Simulation summary

compound; symmetry; case; method; average volume per atom [Å^3/atom]; experimental value
YHgPb2; P4/mmm; -; r2SCAN meta-GGA; 26.6; -
tetragonal Mn₄NiSn₄; P4/mcc; -; r2SCAN meta-GGA; 20.9; -
trigonal Ca₃InTe₄Tl; P3m1; -; r2SCAN meta-GGA; 33.4; -
TiVTa2C4; P2/m; -; DFT (PBEsol); 10.2; -
orthorhombic CaO₄SrTi; Cmcm; -; DFT (PBEsol); 12.9; -
CaUV2O9; Pmn21; -; r2SCAN meta-GGA; 15.8; -
rhombohedral PS₂Zr₂; R3̄m; -; r2SCAN+D3(BJ); 20.8; -
In2SnSe5; P1; -; HISS; 33.5; -
monoclinic O₈Tc₂V; C2/m; -; r2SCAN+rVV10; 14.5; -
Ba2Zr3S8; C2/m; -; r2SCAN+rVV10; 27.4; -
H5NI2; Imm2; -; vdW-DF3-opt1; 18.7; -
cubic CLa₆Sn₂; Fm3̄m; -; r2SCAN meta-GGA; 30.0; -
Tl3BrF2; P21/m; -; r2SCAN+rVV10; 25.7; -
InRuIrSn; Imm2; -; HSE06 hybrid DFT; 16.5; -
AgInSe2; Pna21; -; r2SCAN+rVV10; 27.6; AgInSe2 (I-42d): volume = 27.00 Å³/atom (diffraction)
rhombohedral AgMgSr₂; R3m; -; DFT-LDA; 35.2; -
Y2SbO2; I4/mmm; -; optB88-vdW; 19.6; -
tetragonal Au₄Ti; I4/m; -; PET-MAD-S 1.6 (machine-learned potential); 17.0; -
orthorhombic Si₂TaW₂Zr; Fmm2; -; OFR2; 15.6; -
rhombohedral ordered Mg₁.₅Zn₃.₅Al; R3̄m; -; r2SCAN meta-GGA; 16.4; -
AgInTe2; I-42d; +2.25% uniaxial strain along [110]; r2SCAN+rVV10; 33.6; unstrained AgInTe2 (I-42d): volume = 33.02 Å³/atom (diffraction)
tetragonal Al₂AsInP₂; I4̄m2; -2.4% uniaxial strain along [110]; DFT (PBEsol); 22.6; -
monoclinic CdSSeZn; Cm; -; vdW-DF; 26.7; -
LuCoC2; Amm2; -; HSE06 hybrid DFT; 11.3; -